1. CuAl$_5$ [P2/m]: MACE-MPA-0 (machine-learned potential) lowest optical phonon at the zone centre (negative if imaginary) 69.63 cm⁻¹
2. TiNbCN [P3m1]: GGA-PBEsol lowest optical phonon at the zone centre (negative if imaginary) 160.3 cm⁻¹, resistivity from phonons at 300 K (in the basal plane) 60.41 μΩ cm, resistivity from phonons at 300 K (along c) 107.5 μΩ cm, electron-phonon coupling constant λ 0.925, electrons' mean free path at 300 K 1.654 nm
3. Fe$_2$Co$_2$PtNi$_3$ [P4mm]: MACE-MPA-0 (machine-learned potential) lowest optical phonon at the zone centre (negative if imaginary) 113.5 cm⁻¹
4. AuGa$_2$ [Fm$\bar{3}$m], under uniaxial strain of +1.2% in the [001] direction: GGA-PBEsol lowest optical phonon at the zone centre (negative if imaginary) 138.4 cm⁻¹, resistivity from phonons at 300 K (in the basal plane) 9.730 μΩ cm, resistivity from phonons at 300 K (along c) 9.309 μΩ cm, electron-phonon coupling constant λ 0.517, electrons' mean free path at 300 K 11.44 nm; vs expt.: unstrained AuGa2 (Fm-3m): resistivity = 13 μΩ cm (295 K, quoted from Jan et al.); unstrained AuGa2 (fluorite, Fm-3m): electron–phonon coupling constant = 0.442 (single crystal, by McMillan's formula, from measured Tc, assuming mu* = 0.1)
5. WMoRhAl5 [P4/mmm]: PET-OMat-S (machine-learned potential) lowest optical phonon at the zone centre (negative if imaginary) 76.93 cm⁻¹
6. TiMo$_2$ [I4/mmm]: GGA-PBE lowest optical phonon at the zone centre (negative if imaginary) 217.2 cm⁻¹
7. MgZnO$_2$ [P$\bar{6}$m2], (0001) plane strained biaxially by -1%: GGA-PBEsol lowest optical phonon at the zone centre (negative if imaginary) 189.3 cm⁻¹, mean lattice thermal conductivity at 300 K 26.92 W/(m K), lattice thermal conductivity across the c axis at 300 K 22.22 W/(m K), lattice thermal conductivity along the c axis at 300 K 36.30 W/(m K), mean lattice thermal conductivity at 300 K with a single isotope of each element 28.05 W/(m K)
8. NiRuAl2 [P4/mmm]: DFT-LDA lowest optical phonon at the zone centre (negative if imaginary) 173.8 cm⁻¹
9. ZrPtGe [F$\bar{4}$3m]: PW91 lowest optical phonon at the zone centre (negative if imaginary) 169.3 cm⁻¹, mean electronic relative permittivity 17.94, long-wavelength refractive index (mean over directions) 4.236, birefringence (extraordinary less ordinary index) 0.000
10. TiNbAl$_2$ [I$\bar{4}$m2]: GGA-PBEsol lowest optical phonon at the zone centre (negative if imaginary) 178.8 cm⁻¹, resistivity from phonons at 300 K (in the basal plane) 36.87 μΩ cm, resistivity from phonons at 300 K (along c) 21.72 μΩ cm, electron-phonon coupling constant λ 0.359, electrons' mean free path at 300 K 4.927 nm
11. AlB2-type LuB$_2$ [P6/mmm]: PET-OMAD-S (machine-learned potential) lowest optical phonon at the zone centre (negative if imaginary) 236.2 cm⁻¹
12. CdCl$_2$ [R$\bar{3}$m], +2.4% axial strain along [11$\bar{2}$0] at fixed cross-section: PBE+D4 lowest optical phonon at the zone centre (negative if imaginary) 122.1 cm⁻¹
13. rhombohedral LaAlO3 [R-3c]: GGA-PBEsol lowest optical phonon at the zone centre (negative if imaginary) 25.47 cm⁻¹
14. CuZnP [F$\bar{4}$3m]: r²SCAN lowest optical phonon at the zone centre (negative if imaginary) 112.6 cm⁻¹
15. HgZnP [F-43m]: GGA-PBEsol lowest optical phonon at the zone centre (negative if imaginary) 77.19 cm⁻¹
16. InAlN$_2$ [Pmc2$_1$]: GGA-PBEsol lowest optical phonon at the zone centre (negative if imaginary) 92.77 cm⁻¹, mean lattice thermal conductivity at 300 K 68.94 W/(m K), mean lattice thermal conductivity at 300 K with a single isotope of each element 69.39 W/(m K)